Calculated properties

Within r2SCAN+rVV10, Ba3AgBi6Se13 (P21/m) is found to have a saturation magnetization of 0.016 T and a spin polarization at the Fermi level of -46 %.
Within r²SCAN, Nb<sub>4</sub>PdIn (Cmmm) is found to have a minimum Nb–Nb interatomic distance of 2.80 Å and a shortest Pd–In distance of 2.80 Å.
Within r²SCAN, BeMgCd<sub>2</sub>Te<sub>4</sub> (Cm) is found to have a hole conductivity effective mass (directional harmonic mean) of 0.315 m_e, a maximum zone-centre phonon frequency ω<sub>max</sub> of the modelled cell of 423.5 1/cm and a formation energy referenced to the Cm phases of BeCd<sub>3</sub>Te<sub>4</sub> and BeMg<sub>3</sub>Te<sub>4</sub> of 3.956 meV per atom.
Within HISS, Pd<sub>3</sub>AgCu<sub>2</sub> (P4/mmm) is found to have a density of states within about 0.4 eV of the Fermi energy of 0.234 states/eV per atom.
CuIrF<sub>6</sub> (C2/c) was studied in r2SCAN shifted to the HSE06 gap, where its index of refraction at 589 nm for light polarized 34° from the c-axis equals 2.60, its RI at 589 nm (along b) equals 2.85 and its principal refractive index at 589 nm (38° from a) equals 3.10.
Within r²SCAN, LaPdSi (P6<sub>3</sub>/mmc) is found to have a cell volume per atom of 23 Å³/atom.
Sr2IrPt3Ga4 (P-4m2) was studied in r²SCAN, where its N_4d(E<sub>F</sub>) of Sr in states/(eV·Sr atom) equals 0.33, its N_5d(E<sub>F</sub>) of Ir in states/(eV·Ir atom) equals 0.27, its N_5d(E<sub>F</sub>) of Pt in states/(eV·Pt atom) equals 0.20, its N_4s(E<sub>F</sub>) of Ga in states/(eV·Ga atom) equals 0.071 and its N_4p(E<sub>F</sub>) of Ga in states/(eV·Ga atom) equals 0.38.
Within r2SCAN+rVV10 with HSE06 band edges, an Ag vacancy defect (VAg) in AgCuZnSnTe<sub>4</sub> (I-4) (defect formation energy minimized over growth conditions) is found to have a formation energy in the 0 charge state with the Fermi level at the valence band maximum of 0.46 eV and a formation energy in the -1 charge state with the Fermi level at the valence band maximum of 0.52 eV.
Within r²SCAN, Dy<sub>3</sub>GaS<sub>6</sub> (Cmc2<sub>1</sub>) is found to have a root-mean-square displacement of Dy along one axis at 298 K of 0.086 Å, a root-mean-square displacement of Ga along one axis at 298 K of 0.090 Å and a root-mean-square displacement of S along one axis at 298 K of 0.090 Å.
Within r2SCAN+U+rVV10, AlMoF<sub>6</sub> (R32) is found to have a shear modulus G of 40 GPa and a Young's modulus of elasticity of 94 GPa.
Within r2SCAN + SOC, holes in Sr<sub>3</sub>Bi<sub>2</sub> (R-3) (remark: The undoped crystal's own electrons and holes change the coefficient by 10 μV/K or more up to 10¹⁸ per cm³ at 300 K, up to 10¹⁹ at 600 K and up to 10¹⁹ at 900 K, and the second set's often at heavier doping and lower temperature too. Those values hang on the gap, and on giving electrons and holes the same relaxation time. r2SCAN usually makes a gap too narrow. HSE06 gives these bands a gap of 0.25 eV) is found to have a Seebeck coefficient α for a doping density of 1e+18/cm³ at 300 K of 334 uV/K, a Seebeck coefficient α for a doping density of 1e+19/cm³ at 300 K of 178 uV/K and a Seebeck coefficient α for a doping density of 1e+20/cm³ at 300 K of 45 uV/K.
Within r2SCAN+DMFT at 600 K with a fixed double counting, Cr<sub>9</sub>Te (P4/nmm) (double counting: fixed, bands: r2scan, kelvin: 600) is found to have a smaller of the magnetic-ion shares of the valence and conduction band edge states in DMFT, taken as 0 when no gap exists or a wide band sets it of 0.00 % and a mean persistent Cr moment (DMFT) of 0.43 μ_B.
Within LDA, BaMgPd<sub>2</sub>Cd<sub>2</sub> (P-3m1) (at the lattice parameters of BaMgPd<sub>2</sub>Zn<sub>2</sub>) is found to have a computed band-gap energy of 0.0 eV.
akimotoite (MgSiO<sub>3</sub>) (R-3) was studied in MACE-MPA-0 (machine-learned potential), where its cell volume per atom equals 9 Å³/atom. Experiment gives it a volume of 8.75 Å³/atom (diffraction).
TiAl<sub>7</sub> (Fm-3m) was studied in HSE06, where its ΔH<sub>f</sub> equals -0.1 eV atom⁻¹.
C<sub>5</sub>H<sub>6</sub>N<sub>2</sub>O<sub>5</sub> (P-1) (at 1 GPa) was studied in rVV10, where its maximum first-shell bond length around nitrogen equals 1.045 Å and its volumetric change equals -5.495 %.
Within r2SCAN+rVV10, C<sub>14</sub>H<sub>14</sub>Cl<sub>2</sub>CoN<sub>4</sub> (P2<sub>1</sub>) is found to have a shortest C–H distance of 1.08 Å, a shortest C–N distance of 1.34 Å, a minimum C–C interatomic distance of 1.38 Å, a shortest Co–N distance of 1.98 Å and a shortest Co–Cl distance of 2.23 Å.
Ag<sub>4</sub>Ga (I4/m) was studied in r²SCAN, where its reflectivity at 450 nm equals 70 %, its reflectivity at 550 nm equals 73 %, its reflectivity at 633 nm equals 80 % and its reflectivity at 650 nm equals 81 %.
LiPdInF<sub>6</sub> (P4<sub>2</sub>nm) was studied in r²SCAN, where its in-plane (ab) hole effective mass equals 20 m_e.
the Pd (111)/ZnTiO<sub>3</sub> (10−14) (ilmenite type) interface was studied in r2SCAN+rVV10 with HSE06 band edges, where its φ<sub>Bn</sub> equals 1.90 eV.
Within r²SCAN, La<sub>6</sub>MoO<sub>12</sub> (R-3) is found to have a r2SCAN Boltzmann-transport lattice thermal conductivity κ<sub>l</sub> along the best-conducting direction at 300 K of 3.69 W m⁻¹ K⁻¹.
Within GGA-PBEsol, a (110)-oriented NiCu<sub>4</sub>Al<sub>5</sub> surface (P4/mmm) (8.3 Å thin film) is found to have a density of states within about 0.2 eV of the Fermi energy of 0.289 states/eV per atom.
Pb<sub>3</sub>Sn<sub>3</sub>Se<sub>2</sub>Te<sub>4</sub> (C2/m) ((010) biaxial strain, ε = -1.5%) was studied in r²SCAN, where its lowest q = 0 optical phonon frequency ν<sub>opt</sub> (minus sign if imaginary) equals -44.00 1/cm.
witherite (BaCO<sub>3</sub>) (Pnma) was studied in r²SCAN, where its electron effective mass m<sub>e</sub>* along the c direction equals 0.78 m_e, its conduction-band effective mass along b equals 1.0 m_e and its effective electron mass in the a direction equals 1.1 m_e.
Within r2SCAN+rVV10, Tl5At2Br3 (C2/m) is found to have a bromine 4p band centre (filled states only, valence band top at zero) of -2.23 eV.
BaPd4Al8 (I4/mmm) was studied in r²SCAN, where its reflectivity at 450 nm equals 51 %, its reflectivity at 550 nm equals 53 %, its reflectivity at 633 nm equals 55 % and its reflectivity at 650 nm equals 55 %.
Within r²SCAN, BaCaAg10 (P6/mmm) is found to have a bulk resistivity at room temperature of 14 μΩ cm.
SrLaAgS3 (Cmcm) was studied in r2SCAN+rVV10 shifted to the HSE06 gap, where its E<sub>onset</sub> (direct absorption, α = 1/μm) equals 3.18 eV, its computed absorption threshold measured from the band-gap energy equals 0.47 eV, its E<sub>onset</sub> (direct absorption, α = 10/μm) equals 3.84 eV, its coefficient of direct absorption for 589 nm light equals 0.00 per μm and its maximum theoretical PV efficiency for a 0.5-micrometer-thick absorber (direct absorption only) equals 2.9 %.
Within r²SCAN, ScMg<sub>8</sub>Pd<sub>6</sub> (R-3) is found to have a V<sub>zz</sub>(Sc) of 4.24 ×10²¹ V/m², a quadrupole asymmetry parameter for scandium of 0.00, a size of the Sc NMR quadrupolar coupling C<sub>Q</sub> of 22.5 MHz, a maximum scandium nuclear quadrupole resonance (NQR) frequency of 4.83 MHz, a V<sub>zz</sub>(Pd) of 5.67 ×10²¹ V/m² and a quadrupole asymmetry parameter for palladium of 0.02.
Within GGA-PBEsol, BeCdSn<sub>2</sub>SbAs<sub>3</sub> (Cm) ((001) biaxial strain, ε = -1.2%) (remark: without LO-TO splitting) is found to have a top zone-centre optical mode of 499 1/cm.
YScS<sub>3</sub> (Pnma) was studied in r2SCAN shifted to the HSE06 gap, where its computed absorption threshold measured from the band-gap energy equals 1.18 eV, its E<sub>onset</sub> (direct absorption, α = 10/μm) equals 3.00 eV, its coefficient of direct absorption for 589 nm light equals 0.68 per μm and its maximum theoretical PV efficiency for a 0.5-micrometer-thick absorber (direct absorption only) equals 11.1 %.
C20H12AgN3O3 (P-1) was studied in HSE06, where its computed band-gap energy equals 2.9 eV.